Simulation summary

At the r²SCAN level, CaHf2WO8 [Cmmm] shows an ωLO,max of 811 cm^-1.
According to r²SCAN, Cs2K4Mg2O5 [C2/m] has a calculated Eg (direct) of 2.56 eV.
According to r²SCAN, CuSb3(PO4)6 [R3] has a density of states effective mass for electrons of 19 m_0, a 300 K effective density of conduction-band states NC of 2.1e+21 per cm³, a separation between the lowest conduction band and the next one of the same spin of 0.00 eV, an E_CBM(opposite spin) − E_CBM of 2.08 eV, an effective mass (holes) of 20 m_0 and a hole density-of-states effective mass of 12 m_0.
At the r²SCAN level, Ag4Bi3InS8 [R-3m] shows a bulk modulus K of 68 GPa.
At the r²SCAN+rVV10 shifted to the HSE06 gap level, (NH4)2Cu2P6O18·8H2O [P-1] shows an index of refraction at 4° to the b-axis for a wavelength of 589 nm of 1.51, a refractive index at 56° from [001] at a wavelength of 589 nm of 1.51 and a refractive index for 589 nm light polarised at an angle of 30° to the a-axis of 1.54.
According to r²SCAN, Sr3Mg2Cu4 [C2/m] has an elastic constant C44 of 22.7 GPa, an elastic constant C55 of 13.8 GPa, an elastic constant C66 of 18.2 GPa, an elastic constant C15 of -3.3 GPa, an elastic constant C25 of 4.0 GPa and an elastic constant C35 of -0.2 GPa.
At the HSE level, ruthenium replacing tantalum (7-fold site) in Ta3B4 [Immm] (1 in 15) shows a ΔE_sub of 1.73 eV.
According to GGA-PBEsol, Fe2CoPt2Ni [P4mm] has a cell parameter a of 2.636 Å, a length of lattice vector c of 10.79 Å, a ρ of 13.73 g/cm³, a mean nearest-neighbour distance of 2.550 Å and an average distance from Co to its 12 nearest neighbors of 2.571 Å.
At the r²SCAN+rVV10 level, CsLa2CuSe3S [Cmcm] shows a splitting of the top two valence bands of 0.00 eV.
At the GGA-PBEsol level, CsLu7S11 [Cmce] shows an atomic volume of 24.3 Å^3/atom. As measured, it has a volume of 25.13 Å³/atom (293 K, diffraction).
According to r²SCAN+rVV10, Ba3Pd2Bi4 [C2/m] has a per-atom electron population of the occupied Bi(6p) states of 4.0 and a Bi 6p-band center vs. EF (occupied states) of -2.35 eV.
At the r²SCAN+rVV10 level, K2UPuS6 [P21/c] shows a magnetization M of 0.40 μB/atom.
At the r²SCAN shifted to the HSE06 gap level, Ba2BiRuO6 [P63/mmc] shows a zero-frequency electronic refractive index of 2.53, a high-frequency dielectric constant ε∞ of 6.43, a 589 nm refractive index of 2.89, a long-wavelength birefringence of 0.115, a birefringence Δn at 589 nm of 0.359 and an energy at which direct absorption first reaches 1 per micrometre of 1.11 eV.
According to r²SCAN, ZnPo [Fm-3m] has a mean density of states in a window of roughly ±0.2 eV centred on EF of 0.523 states/eV per atom, a mean Fermi speed of 7.153 10⁵ m/s, a Hill shear modulus of 21.41 GPa, an E_Hill of 56.71 GPa, a total energy per atom referenced to the zinc-blende (B3) structure of 271.0 meV atom⁻¹ and a Poisson's ratio (Voigt–Reuss–Hill average) of 0.324.
According to r²SCAN, Pt5Cu3 [Cmmm] has an avg. Bader charge (Pt) of -0.26 e and an avg. Bader charge (Cu) of 0.44 e.
At the r²SCAN level, BaMg6Zn6 [Immm] shows an Im ε_inter at ħω = 0.5 eV of 117, an Im ε_inter at ħω = 0.75 eV of 89, an Im ε_inter at ħω = 1 eV of 61, an Im ε_inter at ħω = 1.25 eV of 55, an Im ε_inter at ħω = 1.5 eV of 46 and an Im ε_inter at ħω = 2 eV of 22.
According to HISS, the (001) surface of Sc5CN4 [I4/m] (9.0 Å film) (remark: doubtful: the cells may be in different spin or electronic states, so their differences needn't come from the stated change) has an E_vac − EF of 4.23 eV.
At the r²SCAN with HSE06's shift level, Ge28S72 glass (at.%) (remark: a learned potential made the glass) shows a n (λ = 1550 nm) of 2.013.
At the HSE level, the In 3d5/2 core level of In4As3P [P-43m] shows a binding energy relative to the valence band maximum of 441.26 eV.
At the r²SCAN+U level, Ni4FeO5 [I4/m] shows a ΔEf of -1.27 eV atom⁻¹.
According to rev-vdW-DF2, Ti2MnPt2CuAl2 [P-4m2] has a mean density of states in a window of roughly ±0.4 eV centred on EF of 0.520 states/eV per atom.
According to r²SCAN, Y2Ir3AlSi4 [P-4m2] has an Y 4d partial density of states at the Fermi level per eV per Y atom of 0.58, an Ir 5d partial density of states at the Fermi level per eV per Ir atom of 0.45, an Al 3p partial density of states at the Fermi level per eV per Al atom of 0.23 and a Si 3p partial density of states at the Fermi level per eV per Si atom of 0.29.
According to r²SCAN, α-ThC2 has an Im ε_inter at ħω = 0.5 eV of 40, an Im ε_inter at ħω = 0.75 eV of 15, an Im ε_inter at ħω = 1 eV of 7.4, an Im ε_inter at ħω = 1.25 eV of 5.0, an Im ε_inter at ħω = 1.5 eV of 7.5 and an Im ε_inter at ħω = 2 eV of 12.
At the HSE06+SOC level, electrons in the conduction band of C14 HfAl2 [P63/mmc] shows a S (900 K, doping 1e+21 cm⁻³) of -34 uV/K.
According to r²SCAN, Gd3InO6 [R-3] (at 300 K) has a size of cubic forces relative to harmonic forces in per cent for classical thermal motion of 16, a percent of heat-carrying phonon scattering due to four-phonon processes of 3 and a 100 × κC/(κP + κC) of 4.
At the r²SCAN+D4 level, Ca2Mg3Zn [R-3m] shows a ΔEf of -0.13 eV atom⁻¹.
According to r²SCAN, Fe2V3O8 [Cmc21] has a Curie-Weiss temperature θCW of -554 K.
At the AM05 level, hcp Tm [P63/mmc] shows a cell parameter a of 3.508 Å and a length of lattice vector c of 5.448 Å. When it is measured, a = 3.538, c = 5.555 Å.
At the r²SCAN level, VMo4GeSi2 [I4/mcm] shows a ΔEf of -0.36 eV atom⁻¹.
According to r²SCAN, CsCl-type LaIn [Pm-3m] has a bulk modulus K of 52 GPa.
According to r²SCAN+rVV10, C7H12CuN5S3 [P21/m] has a hole effective mass mh* at 2° to the [101] axis of 8.4 m_0 and a b-axis hole mass mh,b of 20 m_0.
At the r²SCAN level, Mg2RuSi2 [C2/m] shows a ΔEf of -0.37 eV atom⁻¹.